compound, symmetry, system, theory, remark, static permittivity, measured
Mg2NiTa2O8, C2/c, -, r2SCAN+U and HSE06, -, 13, -
H4PbNCl3, R3, -, DFT-r2SCAN, -, 16, -
InSb3S6, P2_1/m, -, r2SCAN and r2SCAN+rVV10, -, 25, -
dysprosium orthoaluminate perovskite, -, -, PBE0, -, 16, "static permittivity 18 (perovskite, ceramic, at microwave frequency)"
Ba7Pt(BO3)6, R-3, -, DFT-r2SCAN, -, 11, -
monoclinic rubidium tantalate, -, -, DFT-r2SCAN, -, 16, "RbTaO3 (Pm-3m): static permittivity 1500 (300 K, LCR meter)"
Y2BiSbTe6, Pm, -, DFT-r2SCAN, doubtful, 32, -
PdPS (palladium phosphide sulfide), Pbcn, -, r2SCAN and r2SCAN+rVV10, -, 13, -
FrLaO2, P6_3/mmc, on the lattice of FrYO2, r2SCAN+D3(BJ)-ATM, -, 15, -
SrHfO3, R-3, "+2% biaxial strain in the (0001) plane, other dimensions held", DFT-r2SCAN, -, 14, "unstrained SrHfO3 (Pnma): static permittivity 31 (ceramic, at 1 MHz)"
Hf3SnO8, P2, -, DFT-HSE06, -, 18, "Hf3SnO8 (alloy, Pbcn): static permittivity 13 (dielectric measurement)"
Ag3NbS2TeSe, Cm, -2% biaxial strain in the (001) plane, DFT-r2SCAN, -, 6, -